Calculated properties

In experiments on CsPbCl3 (Pm-3m), the shear modulus is 5.67 GPa (cubic perovskite, single crystal, 323 K, isotropic Hill average from single-crystal elastic constants, ultrasonic pulse) and the Poisson's ratio is 0.373 (cubic perovskite, single crystal, 323 K, isotropic Hill average from single-crystal elastic constants, ultrasonic pulse). r2SCANh predicts that cubic CsPbCl3 [Pm-3m] has an isotropic shear modulus of 10.5 GPa, a polycrystalline Young's modulus E of 27.6 GPa, a polycrystalline Poisson's ratio ν of 0.313, a second-order elastic constant C11 of 57.2 GPa, a second-order elastic constant C12 of 8.4 GPa and a second-order elastic constant C13 of 8.4 GPa.

As measured, FeAl2O4 (Fd-3m) has a shear modulus of 84 GPa (hercynite spinel), a Poisson's ratio of 0.324 (spinel, 298 K, Hill average from single-crystal constants, ultrasonic pulse), a C11 of 266 GPa (single crystal, MHz ultrasonics) and a C12 of 182.5 GPa (hercynite, spinel, single crystal, 298 K). r2SCAN0 predicts that hercynite (FeAl2O4) has an isotropic shear modulus of 90.4 GPa, a polycrystalline Young's modulus E of 238 GPa, a polycrystalline Poisson's ratio ν of 0.319, a second-order elastic constant C11 of 289 GPa, a second-order elastic constant C12 of 185 GPa and a second-order elastic constant C13 of 185 GPa.

revTPSS predicts that B1 MgS has an isotropic shear modulus of 55.1 GPa, a polycrystalline Young's modulus E of 133 GPa, a polycrystalline Poisson's ratio ν of 0.211, a second-order elastic constant C11 of 150 GPa, a second-order elastic constant C12 of 40.5 GPa and a second-order elastic constant C13 of 40.5 GPa.

As measured, FeS2 (Pa-3) has a shear modulus of 125.7 GPa (pyrite, 298 K, isotropic average), a Young's modulus of 299.9 GPa (pyrite), a Poisson's ratio of 0.15 (pyrite), a C11 of 361 GPa (pyrite, single crystal, 298 K) and a C12 of 31 GPa (single crystal, ultrasonic). r2SCANh gives iron pyrite (FeS2) an isotropic shear modulus of 145 GPa, a polycrystalline Young's modulus E of 324 GPa, a polycrystalline Poisson's ratio ν of 0.120, a second-order elastic constant C11 of 387 GPa, a second-order elastic constant C12 of 19.9 GPa and a second-order elastic constant C13 of 19.9 GPa.

DFT (LDA) gives Mn3O4 [I4_1/amd] an isotropic shear modulus of 40.8 GPa, a polycrystalline Young's modulus E of 116 GPa, a polycrystalline Poisson's ratio ν of 0.415, a second-order elastic constant C11 of 289 GPa, a second-order elastic constant C12 of 196 GPa and a second-order elastic constant C13 of 196 GPa.

Measurements on HgTe (F-43m) find a shear modulus of 14.7 GPa, a Young's modulus of 39.4 GPa (290 K, Hill average from single-crystal stiffnesses), a Poisson's ratio of 0.344 (isotropic average of measured elastic constants), a C11 of 53.61 GPa (single crystal, 298 K) and a C12 of 36.76 GPa (single crystal, 290 K, ultrasonic). revPBE predicts that HgTe [F-43m] has an isotropic shear modulus of 12.7 GPa, a polycrystalline Young's modulus E of 33.4 GPa, a polycrystalline Poisson's ratio ν of 0.313, a second-order elastic constant C11 of 39.5 GPa, a second-order elastic constant C12 of 24.9 GPa and a second-order elastic constant C13 of 24.9 GPa.

When Be3Al2Si6O18 (P6/mcc) is measured, the shear modulus is 78.8 GPa (beryl, single crystal, 298 K), the Poisson's ratio is 0.309 (beryl, single crystal, 298 K, sample of density 2.698 g/cm3, Hill average from single-crystal elastic constants, ultrasonic pulse), the C11 is 278.1 GPa (beryl, single crystal, 298 K), the C12 is 128.9 GPa (hexagonal, single crystal, 298 K) and the C13 is 114.5 GPa (beryl, single crystal, 298 K). revPBE predicts that Be3Al2Si6O18 [P6/mcc] has an isotropic shear modulus of 71.3 GPa, a polycrystalline Young's modulus E of 187 GPa, a polycrystalline Poisson's ratio ν of 0.309, a second-order elastic constant C11 of 277 GPa, a second-order elastic constant C12 of 115 GPa and a second-order elastic constant C13 of 107 GPa.

As measured, NaCl (Fm-3m) has a shear modulus of 14.69 GPa (rock salt, 295 K, Hill average of measured single-crystal constants, ultrasonic pulse), a Young's modulus of 41.07 GPa, a Poisson's ratio of 0.26 (rocksalt), a C11 of 49.11 GPa (halite, single crystal, 298 K) and a C12 of 12.4 GPa (cubic, single crystal). revTPSS predicts that rock-salt NaCl has an isotropic shear modulus of 15.2 GPa, a polycrystalline Young's modulus E of 37.6 GPa, a polycrystalline Poisson's ratio ν of 0.239, a second-order elastic constant C11 of 51.5 GPa, a second-order elastic constant C12 of 10.2 GPa and a second-order elastic constant C13 of 10.2 GPa.

Experimentally, Zr2SnC (P63/mmc) has a Young's modulus of 178 GPa (211 MAX phase). r2SCAN+rVV10 gives Zr2SnC MAX phase [P63/mmc] an isotropic shear modulus of 88.8 GPa, a polycrystalline Young's modulus E of 220 GPa, a polycrystalline Poisson's ratio ν of 0.239, a second-order elastic constant C11 of 245 GPa, a second-order elastic constant C12 of 69.4 GPa and a second-order elastic constant C13 of 96.1 GPa.

DFT-PBE predicts that wolframite InNbO4 has an isotropic shear modulus of 59.2 GPa, a polycrystalline Young's modulus E of 158 GPa, a polycrystalline Poisson's ratio ν of 0.336, a second-order elastic constant C11 of 237 GPa, a second-order elastic constant C12 of 130 GPa and a second-order elastic constant C13 of 134 GPa.

In the lab, Y3Al5O12 (Ia-3d) shows a shear modulus of 113 GPa, a Young's modulus of 300 GPa (ceramic), a Poisson's ratio of 0.25 (garnet, single crystal, laser rod material), a C11 of 332 GPa (garnet, single crystal) and a C12 of 111 GPa (single crystal, 300 K). DFT-HSE06 predicts that YAG (Y3Al5O12) [Ia-3d] has an isotropic shear modulus of 113 GPa, a polycrystalline Young's modulus E of 282 GPa, a polycrystalline Poisson's ratio ν of 0.247, a second-order elastic constant C11 of 333 GPa, a second-order elastic constant C12 of 112 GPa and a second-order elastic constant C13 of 112 GPa.

As measured, MnAl2O4 (Fd-3m) has a shear modulus of 88.7 GPa (single crystal, Brillouin scattering), a C11 of 271.3 GPa (single crystal, Brillouin scattering) and a C12 of 164.8 GPa (single crystal, Brillouin scattering). PBE+D3 gives MnAl2O4 spinel (remark: D3 may have made this false) an isotropic shear modulus of 74.6 GPa, a polycrystalline Young's modulus E of 197 GPa, a polycrystalline Poisson's ratio ν of 0.324, a second-order elastic constant C11 of 262 GPa, a second-order elastic constant C12 of 150 GPa and a second-order elastic constant C13 of 150 GPa.

As measured, CaO (Fm-3m) has a shear modulus of 76.1 GPa (lime, ultrasonic), a Young's modulus of 200 GPa (ceramic), a Poisson's ratio of 0.21 (polycrystal, 298 K), a C11 of 223 GPa (NaCl type, single crystal, 298 K, adiabatic) and a C12 of 60 GPa. HSE06+D3 predicts that rock-salt CaO [Fm-3m] has an isotropic shear modulus of 87.7 GPa, a polycrystalline Young's modulus E of 213 GPa, a polycrystalline Poisson's ratio ν of 0.215, a second-order elastic constant C11 of 256 GPa, a second-order elastic constant C12 of 59.2 GPa and a second-order elastic constant C13 of 59.2 GPa.

Measurements on TiFe (Pm-3m) find a C11 of 310 GPa (B2 (CsCl type), ultrasonic resonance and velocity) and a C12 of 86 GPa (B2 (CsCl type), ultrasonic resonance and velocity). DFT-r2SCAN gives TiFe [Pm-3m] an isotropic shear modulus of 117 GPa, a polycrystalline Young's modulus E of 295 GPa, a polycrystalline Poisson's ratio ν of 0.262, a second-order elastic constant C11 of 426 GPa, a second-order elastic constant C12 of 97.3 GPa and a second-order elastic constant C13 of 97.3 GPa.

r2SCAN+D4 gives orthorhombic BeSiN2 [Pna21] an isotropic shear modulus of 191 GPa, a polycrystalline Young's modulus E of 452 GPa, a polycrystalline Poisson's ratio ν of 0.186, a second-order elastic constant C11 of 535 GPa, a second-order elastic constant C12 of 127 GPa and a second-order elastic constant C13 of 80.2 GPa.

LAK gives BaCrO4 [Pnma] an isotropic shear modulus of 19.2 GPa, a polycrystalline Young's modulus E of 52.0 GPa, a polycrystalline Poisson's ratio ν of 0.352, a second-order elastic constant C11 of 94.2 GPa, a second-order elastic constant C12 of 51.6 GPa and a second-order elastic constant C13 of 39.3 GPa.

In experiments on AgCl (Fm-3m), the shear modulus is 7.1 GPa, the Young's modulus is 19.99 GPa (single crystal), the Poisson's ratio is 0.41 (cerargyrite), the C11 is 60 GPa (NaCl structure) and the C12 is 36.11 GPa (NaCl type, single crystal, 300 K, adiabatic). vdW-DF-cx gives rock-salt AgCl [Fm-3m] an isotropic shear modulus of 7.36 GPa, a polycrystalline Young's modulus E of 21.1 GPa, a polycrystalline Poisson's ratio ν of 0.434, a second-order elastic constant C11 of 77.2 GPa, a second-order elastic constant C12 of 41.6 GPa and a second-order elastic constant C13 of 41.6 GPa.

In the lab, DyVO4 (I41/amd) shows a C11 of 242 GPa and a C12 of 50 GPa. revPBE predicts that DyVO4 [I4_1/amd] has an isotropic shear modulus of 47.7 GPa, a polycrystalline Young's modulus E of 126 GPa, a polycrystalline Poisson's ratio ν of 0.323, a second-order elastic constant C11 of 209 GPa, a second-order elastic constant C12 of 39.6 GPa and a second-order elastic constant C13 of 78.2 GPa.

In experiments on Mo3Si (Pm-3n), the Young's modulus is 295 GPa (A15) and the C11 is 505 GPa (single crystal, nanoindentation). HSEsol gives A15 Mo3Si an isotropic shear modulus of 157 GPa, a polycrystalline Young's modulus E of 399 GPa, a polycrystalline Poisson's ratio ν of 0.274, a second-order elastic constant C11 of 556 GPa, a second-order elastic constant C12 of 164 GPa and a second-order elastic constant C13 of 164 GPa.

Measurements on LiCl (Fm-3m) find a shear modulus of 19.23 GPa (rock salt, 295 K, Hill average of single-crystal constants, ultrasonic pulse), a Young's modulus of 47.97 GPa (NaCl structure, polycrystal, 298 K, Voigt-Reuss-Hill average of single-crystal constants, from single-crystal elastic constants), a Poisson's ratio of 0.245 (298 K), a C11 of 49.4 GPa (rock-salt, single crystal, 298 K) and a C12 of 22.8 GPa (rock-salt, single crystal, 298 K). r2SCAN+D4 predicts that rock-salt LiCl has an isotropic shear modulus of 24.9 GPa, a polycrystalline Young's modulus E of 60.7 GPa, a polycrystalline Poisson's ratio ν of 0.218, a second-order elastic constant C11 of 63.8 GPa, a second-order elastic constant C12 of 22.0 GPa and a second-order elastic constant C13 of 22.0 GPa.